Reported measurements

K2U7O22 (Pbam, 62 atoms per cell, diffraction) by measurement -> volume of the unit cell 978.8 Å³, or 15.79 Å³ per atom
Ba2Mo6Se6 (P63/m, 14 atoms per cell) by measurement -> volume of the unit cell 307.1 Å³, or 21.93 Å³ per atom